Simulation summary

Al₂SeS in R3m; PET-OMAD-S+D3(BJ) (machine-learned potential); elastic stiffness constant C44 14.49 GPa; Poisson's ratio (Hill) 0.243
beta-LiAl in Fd-3m; DFT-r2SCAN; electronic density of states near the Fermi level (within about 0.2 eV) 0.135 states/eV per atom; direction-averaged Drude plasma frequency 2.511 eV; orientation-averaged ρλ product 43.23 10⁻¹⁶ Ω m²
GeSiC2 in P-4m2; DFT-PBEsol; bulk modulus B_0 204 GPa
Mn₂O(AsO₄) in C2/c; DFT-r2SCAN; theoretical density 4.47 g/cm^3; energy relative to competing phases 49 meV atom⁻¹; E_coh per atom 4.69 eV per atom
AgScSe₂ in R3m; DFT-r2SCAN; magnetic moment per atom 0.0 μB/atom
Cs₂IBr in P4/mmm; DFT-PBE; average volume per atom 44 Å^3/atom
NbVB in P3m1; DFT-r2SCAN; electronic density of states near the Fermi level (within about 0.2 eV) 0.693 states/eV per atom; mean carrier speed at the Fermi energy 3.539 10⁵ m/s; direction-averaged Drude plasma frequency 4.489 eV; free-carrier plasma energy in the ab plane 4.897 eV; Drude plasma frequency for light polarized along c 3.533 eV; orientation-averaged ρλ product 9.549 10⁻¹⁶ Ω m²
Rb2MoO2S2 in C2/c; r2SCAN+rVV10; theoretical density 3.51 g/cm^3; energy relative to competing phases -10 meV atom⁻¹; E_coh per atom 4.52 eV per atom
HfTiF₈ in P2; PBE+D3(BJ); formation energy from the elements -3.5 eV per atom
TaTiAl₂ in P4/mmm, 1 + 1 superlattice; DFT-r2SCAN; formation energy from the elements -0.4 eV per atom
PtB in P6₃/mmc; r2SCAN, for the best-conducting or the mean polarisation; lowest plasmon energy for the most conductive or the average polarisation 22.87 eV
CdSb in Pbca; r2SCAN+rVV10; average volume per atom 29 Å^3/atom [experiment: volume 28.46 Å³/atom (diffraction)]
Sr2BiFeO6 in P21/c; r2SCAN+U; average volume per atom 13 Å^3/atom
NiTiCl₆ in R3, 2D sheet, 1 layer; DFT (LDA); cleavage energy 0.3 J/m2
Cd2ZnS2Se in I-4m2; PET-MAD-S 1.6 (machine-learned potential); formation energy from the elements -0.8 eV per atom
Zn₂STe in P-4m2, +2.4% biaxial strain in the (001) plane; TASK; electron effective mass m* 0.22 mₑ
CuBS₂ in I-42d; r2SCANh; average volume per atom 14 Å^3/atom
AgSnTeI in P3m1; DFT-r2SCAN; formation energy from the elements -0.3 eV per atom
BaMg₂Pt in Cmcm; r2SCAN+rVV10; average volume per atom 26 Å^3/atom
MoPo₃O₉ in R-3; r2SCAN+rVV10; theoretical density 8.17 g/cm^3; energy relative to competing phases 53 meV atom⁻¹; E_coh per atom 4.39 eV per atom
GaAcO₃ in R-3c; DFT-HSE06; calculated lowest direct bandgap 4.98 eV
CoCuAl2 in Fm-3m; DFT (LDA); average volume per atom 12 Å^3/atom
W3O6(BO3)2 in P2; DFT-HSE06; calculated lowest direct bandgap 3.81 eV
HfZrIr₆ in P4/mmm; DFT-r2SCAN; formation energy from the elements -0.8 eV per atom
BaZnO2 in P3121; r2SCAN+rVV10; magnetic moment per atom 0.0 μB/atom
zinc-blende BP in F-43m, +0.8% uniaxial strain along [001]; DFT (LDA); calculated energy band gap 1.1 eV [experiment: unstrained BP (adamantine, F-43m): band gap 2.0 eV (300 K)]
Li6MgF8 in Fm-3m; DFT-r2SCAN; average volume per atom 9 Å^3/atom
YH2Se2Br in P21/m; rev-vdW-DF2; calculated energy band gap 1.6 eV
Li₂S in Fm-3m, on the lattice of Li2Se; HSE06@PBE; calculated lowest direct band-gap energy E_dir 4.462 eV
Ga₂UO₆ in P-31m; DFT-r2SCAN; magnetic moment per atom 0.0 μB/atom
ErFe₄P₂ in P4₂/mnm, no spin; DFT-r2SCAN; theoretical density 8.82 g/cm^3; N(E_F) 1.238 per eV per atom
MgInGaS₄ in I-4; r2SCAN+rVV10; average volume per atom 23 Å^3/atom